{"formula": "stannite CdCu2SiTe4", "sg": "I-42m", "xc": "Boltzmann equation in r²SCAN", "max-to-min anisotropy ratio of the phonon thermal conductivity at room temperature from r²SCAN BTE calculations": 1.28, "lowest principal lattice thermal conductivity at room temperature from the phonon Boltzmann equation with r2SCAN force constants [W m⁻¹ K⁻¹]": 4.12, "r2SCAN average phonon linewidth-to-frequency ratio at room temperature [%]": 1.5, "average κL at room temperature (BTE, r2SCAN) [W m⁻¹ K⁻¹]": 4.90}
{"formula": "PdY6Te5", "sg": "C2/m", "xc": "r²SCAN+rVV10", "plasma energy [eV]": 1.55, "RMS Fermi velocity [×10⁵ m/s]": 2.88, "λ × ρ0 [×10⁻¹⁶ Ω m²]": 63.4, "lowest plasma frequency ωp [eV]": 1.43, "largest intraband plasma frequency [eV]": 1.74, "electrical resistivity times electron mean free path (ρ·λ) for transport along the best axis [×10⁻¹⁶ Ω m²]": 49.2}
{"formula": "Zn3BaFr2F12", "sg": "R-3m", "xc": "DFT-r2SCAN", "formation energy per atom [eV per atom]": -2.7}
{"formula": "RhCoAcO6", "sg": "P312", "xc": "r²SCAN+U", "avg. Bader vol. (Co) [Å3]": 6.9, "avg. Bader vol. (Rh) [Å3]": 9.9, "avg. Bader vol. (Ac) [Å3]": 22.2, "avg. Bader vol. (O) [Å3]": 13.2}
{"formula": "CeLaH4", "sg": "P4/mmm", "xc": "DFT-r2SCAN", "formation energy per atom [eV per atom]": -0.7}
{"formula": "NaSeO2F", "sg": "P21/m", "xc": "DFT-HSE06", "computed minimum direct band gap [eV]": 5.632}
{"formula": "SnSrRb2Te4", "sg": "I-42m", "xc": "DFT-PBEsol", "lowest zone-center optical phonon frequency (negative if imaginary) [cm^-1]": 43.96}
{"formula": "NbMo2Si6", "sg": "C222", "xc": "DFT-r2SCAN", "remark": "metallic, and in good metals electrons carry most of the heat", "electron thermal conductivity ke at room temperature (WF law) [W m⁻¹ K⁻¹]": 17, "bulk-to-shear modulus ratio": 1.26, "longitudinal speed of sound [km s⁻¹]": 8.36, "transverse acoustic velocity [km s⁻¹]": 5.19, "average sound velocity [km s⁻¹]": 5.72, "TD [K]": 711, "amorphous limit of the lattice thermal conductivity [W m⁻¹ K⁻¹]": 1.8}
{"formula": "BaAgAs", "sg": "P63/mmc", "case": "Ba on Ag's site", "xc": "r²SCAN+rVV10 with HSE06 band edges", "(+1/0) CTL above the VBM [eV]": 0.69, "(+1/0) CTL below the CBM [eV]": 0.00}
{"formula": "Al5Ag5LaBa", "sg": "Pmmm", "xc": "DFT-r2SCAN", "elastic stiffness constant C11 [GPa]": 153, "elastic stiffness constant C12 [GPa]": 48.9, "elastic stiffness constant C13 [GPa]": 52.7, "elastic stiffness constant C22 [GPa]": 126, "elastic stiffness constant C23 [GPa]": 52.1, "elastic stiffness constant C33 [GPa]": 126}
{"formula": "Bi2WO6", "sg": "Pca21", "case": "O vacancy, site 4a at 0.24 0.5 0.78", "xc": "DD-RSH-CAM", "remark": "further charges may be stable", "(+2/0) CTL above the VBM [eV]": 3.18, "(+2/0) CTL below the CBM [eV]": 0.77}
{"formula": "Ba2SbTe5", "sg": "I4mm", "xc": "r²SCAN+rVV10", "absorption cross section per unit volume of a small sphere in water from 400 to 700 nm [μm²/μm³]": 24, "absorption cross section per unit volume of a small sphere in water from 700 to 1350 nm [μm²/μm³]": 7.8}
{"formula": "Sn2ZnLa5", "sg": "I4/mcm", "xc": "DFT-r2SCAN", "bulk resistivity times mean free path along the axis where the product is largest [×10⁻¹⁶ Ω m²]": 36.1, "spin polarization P of the electric current [%]": 2}
{"formula": "GdRhPt", "sg": "Imma", "xc": "DFT-r2SCAN", "real part of the dielectric function at 633 nm": -3.8, "ε2 at 633 nm": 29}
{"formula": "Mo2SrBa3O9", "sg": "P-3m1", "xc": "r²SCAN+U", "minimum molybdenum–oxygen bond distance d_min [Å]": 1.88, "minimum strontium–oxygen bond distance d_min [Å]": 2.39, "minimum barium–oxygen bond distance d_min [Å]": 2.82}
{"formula": "orthorhombic MgB4(101) grown on chalcopyrite AgInTe2(001)", "xc": "r²SCAN+rVV10", "ideal work of separation (W_sep) [J m-2]": 1.51, "shortest interatomic distance across the interface [Å]": 2.26, "interfacial dipole energy [eV]": -2.40}
{"formula": "C13H12N4O4", "sg": "P21", "xc": "r²SCAN+rVV10 shifted to the HSE06 gap", "refractive index at 589 nm at 26° to the c axis": 1.72, "refractive index for 589 nm light polarised parallel to the b-axis": 1.93, "refractive index at 589 nm in a direction 22° from the a axis": 2.32}
{"formula": "AlAuMgCa", "sg": "Cmc21", "xc": "DFT-r2SCAN", "remark": "metallic, and in good metals electrons carry most of the heat", "electron thermal conductivity ke at room temperature (WF law) [W m⁻¹ K⁻¹]": 43, "bulk-to-shear modulus ratio": 1.89, "longitudinal speed of sound [km s⁻¹]": 4.24, "transverse acoustic velocity [km s⁻¹]": 2.36, "average sound velocity [km s⁻¹]": 2.63, "TD [K]": 280, "amorphous limit of the lattice thermal conductivity [W m⁻¹ K⁻¹]": 0.64}
{"formula": "Y5ScSb6", "sg": "C2/m", "xc": "r²SCAN+rVV10", "minimum scandium–antimony bond distance d_min [Å]": 2.99, "minimum yttrium–antimony bond distance d_min [Å]": 3.07}
{"formula": "monoclinic WMgO4", "xc": "DFT (LDA)", "V/N [Å³/atom]": 11, "experiment": "volume 11.00 Å³/atom (diffraction)"}
{"formula": "amorphous Fe48Co40P12", "xc": "DFT-r2SCAN", "remark": "a learned potential made the glass", "mass per unit volume [g cm⁻³]": 7.78}
{"formula": "LiSn(PO4)(OH)", "sg": "P-1", "xc": "DFT-r2SCAN", "ΔE_hull [meV/atom]": 72, "crystal binding energy relative to isolated atoms [eV per atom]": 4.73, "theoretical density [g cm⁻³]": 3.67, "spin-orbit-corrected formation energy per atom [eV per atom]": -1.979}
{"formula": "CoK3O3", "sg": "P63/m", "xc": "r²SCAN+U", "computed minimum direct energy gap [eV]": 2.48}
{"formula": "Ag5Pt2La4", "sg": "P2/m", "xc": "DFT-r2SCAN", "optical reflectivity R at 450 nm [%]": 41, "optical reflectivity R at 550 nm [%]": 47, "optical reflectivity R at 633 nm [%]": 56, "optical reflectivity R at 650 nm [%]": 57}